DFT results

Task: estimate the DFT-PBEsol result for KAgCl2 in No. 31.
Answer: computed E_g (direct) 2.30 eV

Task: estimate the r2SCAN+rVV10 result for Pb5Bi2 in R-3m.
Answer: formation energy from the elements 0.05 eV atom⁻¹

Task: estimate the PBEsol+D3(BJ) result for AlBPSb in P3m1.
Answer: hole conductivity effective mass (directional harmonic mean) 0.274 m_e

Task: estimate the PET-OMat-S (machine-learned potential) result for O3-NaScO2 in No. 166 (pressure: 8 GPa).
Answer: volume 11.2 Å³ per atom
Measurements on NaScO2 (R-3m) at ambient pressure find a volume of 11.77 Å³/atom (diffraction).

Task: estimate the DFT-r2SCAN result for beta-MgPd3 in No. 221.
Answer: computed E_gap 0.00 eV

Q: What does DFT-r2SCAN give for Rb2CuFeF6 in No. 225?
A: The crystallographic density D_x is 4.67 g/cm³, the energy relative to competing phases is 47 meV/atom and the E_coh per atom is 4.09 eV atom⁻¹.

Q: What does DFT-r2SCAN give for NaTiF5 in No. 15?
A: The crystallographic density D_x is 2.72 g/cm³ and the E_coh per atom is 4.97 eV atom⁻¹.

Q: What does DFT-r2SCAN give for Hf2NbWN2 in No. 99?
A: The volume is 13.7 Å³ per atom.

Task: estimate the DD-r2SCANH with spin-orbit coupling result for AuBrF in No. 72.
Answer: computed E_gap 2.45 eV

Q: What does DFT-r2SCAN give for CaZrO3 in No. 161?
A: The crystallographic density D_x is 4.50 g/cm³, the energy relative to competing phases is 12 meV/atom and the E_coh per atom is 6.84 eV atom⁻¹.
When CaZrO3 (perovskite type, Pnma) is measured, the density is 4.621 g/cm³ (X-ray cell volume).

Task: estimate the PBEsol+U+V result for CoTc2O8 in No. 15 (element: Co).
Answer: average linear-response Hubbard U 9.40 eV, linear-response inter-site V averaged over the ligands 1.79 eV and d character of the VBM (PBEsol+U+V) 4 %

Task: estimate the DFT-HSE06 result for CsLaS2 in R-3m.
Answer: computed E_g (direct) 3.53 eV